DFT results

YRh4B4 in P42/n by r2SCAN meta-GGA -> V/N 12.4 A^3/atom [measured: YRh4B4 (P42/nmc): volume 11.59 Å³/atom (diffraction)]
monoclinic FOV in P21 by r2SCAN+U -> ΔE_hull 6 meV atom⁻¹, calculated density 4.33 g/cc [measured: FOV (rutile, P42/mnm): density 4.41 g/cm³ (X-ray density, X-ray cell)]
rhombohedral AmLiSe2 in R-3m by r2SCAN meta-GGA -> plasma energy 2.13 eV, Fermi-surface rms average of vF 2.52 ×10⁵ m/s, interconnect figure of merit ρλ 29.1 ×10⁻¹⁶ Ω m², minimum plasma energy ħω_p 1.47 eV, ωp,max 2.39 eV, resistivity–mean free path product along the best axis 24.2 ×10⁻¹⁶ Ω m²
rhombohedral CMoTi in R3m, neutral point defect V_Ti (site 1 of 2), relative to the pure elements, supercell of 24 atoms by DFT (PBEsol) -> defect formation enthalpy ΔHf 4.26 eV
Tl2GeS3 in P-1, holes by HSE06 with spin–orbit coupling -> (PF/τ)_max (300 K) 12 ×10¹⁰ W/(m K² s), (PF/τ)_max (600 K) 30 ×10¹⁰ W/(m K² s), (PF/τ)_max (900 K) 45 ×10¹⁰ W/(m K² s)
rhombohedral Ni2S6Zr3 in R3c by r2SCAN+rVV10 -> shear modulus 51 GPa, elastic modulus 130 GPa
BaTi6O12 in C2/m by r2SCAN+U -> hole effective mass along [010] 3.2 m₀, hole mass 16° off the a-axis 17 m₀, hole eff. mass (16° from ab-plane normal) 28 m₀
La2O3 in P-3m1, Cu migration by the interstitial mechanism, hexagonal, charge +2, unpaired electrons: 1 by r2SCAN meta-GGA (remark: The lowest form's or the saddle's largest moves, in the smaller cell and then in HSE06, add up to over 0.8 Å, so HSE06's value is less sure) -> migration barrier within the (0 0 1) plane 0.60 eV, 3D migration energy Em (upper bound) 1.51 eV
orthorhombic Fe11MnPd2Pt2 in Amm2, (100) biaxial strain, ε = -1.6% by DFT (PBEsol) -> lattice parameter a 3.890 Å, b lattice parameter 14.68 Å, lattice constant c 6.917 Å, calculated density 10.70 g/cc, mean NN distance 2.499 Å, shortest Pd–neighbor distance in the first coordination shell 2.512 Å
tetragonal Ag8Pd in I4/mmm by DFT (PBEsol) -> lowest ω_opt(Γ) (< 0 if imaginary) 100.4 1/cm
hexagonal CScSeZr in P63mc by r2SCAN meta-GGA -> C_abs/V of a small sphere in water (400–700 nm) 13 μm²/μm³, C_abs/V of a small sphere in water (700–1350 nm) 7.3 μm²/μm³
tetragonal ScTe4 in P4/mcc by r2SCAN+rVV10 -> V/N 31.2 A^3/atom
SiO2(amorphous)/HfO2(largely crystalline) with a layer of 75% Sn–25% Sc mixed oxide by r2SCAN meta-GGA (remark: a learned potential made the glass) -> threshold voltage shift -0.063 V, Δt (thickness added to the stack) 2.643 Å, energy difference ΔE per cation relative to the parent oxide crystal 0.592 eV
LaNi2 (110)/AlAs (110) by r2SCAN+rVV10 (remark: this method failed a lab check: work of separation) -> work of separation (WoS) 1.93 J m⁻²
zinc blende AsGa, point defect Pt_i, at the allowed chemical potentials that minimize its formation energy by r2SCAN with HSE06 band edges (remark: further charges may be stable) -> formation energy in the +3 charge state with the Fermi level at the valence band maximum 3.34 eV, formation energy in the +1 charge state with the Fermi level at the valence band maximum 2.52 eV, formation energy in the 0 charge state with the Fermi level at the valence band maximum 2.77 eV
rhombohedral AlCo3Ge3Ni in R3 by r2SCAN meta-GGA -> resistivity × MFP, worst axis 155 ×10⁻¹⁶ Ω m²
tetragonal BiScTe in P4/nmm by r2SCAN meta-GGA -> calculated density 7.705 g/cc, mean NN distance 3.012 Å, lattice parameter a 4.295 Å, lattice constant c 8.916 Å, avg. NN distance at the Bi site (8 neighbors) 3.186 Å
hexagonal AuCa3Ge2Sn3 in P-62m by r2SCAN meta-GGA -> average atomic basin volume of calcium from Bader analysis 14.7 Å^3, average atomic basin volume of gold from Bader analysis 26.8 Å^3, average atomic basin volume of tin from Bader analysis 28.9 Å^3, average atomic basin volume of germanium from Bader analysis 32.0 Å^3
MgTe in R3m, electrons by r2SCAN with spin–orbit coupling -> (PF/τ)_max (300 K) 13 ×10¹⁰ W/(m K² s), (PF/τ)_max (600 K) 43 ×10¹⁰ W/(m K² s), (PF/τ)_max (900 K) 79 ×10¹⁰ W/(m K² s)
tetragonal BCoTa4 in P4/mcc by r2SCAN meta-GGA -> optical reflectivity R at 450 nm 53 %, optical reflectivity R at 550 nm 55 %, optical reflectivity R at 633 nm 60 %, optical reflectivity R at 650 nm 60 %
Cs4La3CeS8 in R-3m by r2SCAN+rVV10 -> mn* parallel to the (001) plane 0.64 m₀, me* along c 0.66 m₀
wurtzite OZn in P63mc, N_O–H_i center by HSE06 hybrid DFT -> metastable (2+/3+) level relative to the valence band maximum 0.51 eV, metastable (2+/3+) level's depth below the conduction band minimum 2.02 eV
hexagonal GaLaNi in P63/mmc by MS0 -> N(E) within ~0.2 eV of EF 0.923 states/eV per atom
monoclinic HfN4Na2Np in P2/m by r2SCAN meta-GGA -> effective electron mass in the b direction 1.6 m₀, electron eff. mass (7° off the (100) normal) 6.2 m₀, me* at 7° from c 29 m₀
monoclinic As4FeIr in P2/m by r2SCAN meta-GGA -> bulk modulus B 147 GPa
V4Al3 in I4/mmm by r2SCAN meta-GGA -> g(EF) 0.50 per eV per atom
Al7P3As4 in R3m by DFT (PBEsol) -> V/N 21.8 A^3/atom
(100)-oriented monoclinic Ba3P3Sn surface in P21/c, top layer a half layer of Ba, then P, from the bulk band edges by r2SCAN+rVV10 -> surface ionization potential (IP) 2.16 eV
Al2O3–HfO2–Y2O3–TiO2 glass (31.7 mol% Al2O3, 36 mol% HfO2, 12.2 mol% Y2O3, 20.1 mol% TiO2) by r2SCAN with HSE06's shift (remark: a learned potential made the glass) -> calculated optical band gap Eg from the Tauc plot 4.460 eV, refractive index n at λ = 633 nm 1.936
NiPS4 in P-1 by r2SCAN+rVV10 -> shear modulus 9.6 GPa, elastic modulus 24.2 GPa, Poisson ratio (ν) 0.26, calculated density 2.50 g/cc, bulk modulus under hydrostatic loading 9.9 GPa, universal elastic anisotropy index 8.3
rhombohedral Bi2PtS in R-3m by r2SCAN meta-GGA -> ε2 at 0.5 eV excluding the intraband (Drude) term 86, ε2 at 0.75 eV excluding the intraband (Drude) term 60, ε2 at 1 eV excluding the intraband (Drude) term 31, ε2 at 1.25 eV excluding the intraband (Drude) term 20, ε2 at 1.5 eV excluding the intraband (Drude) term 16, ε2 at 2 eV excluding the intraband (Drude) term 26
orthorhombic Ba2Pd5Si4 in Fmmm by r2SCAN meta-GGA -> optical reflectivity R at 450 nm 35 %, optical reflectivity R at 550 nm 41 %, optical reflectivity R at 633 nm 46 %, optical reflectivity R at 650 nm 48 %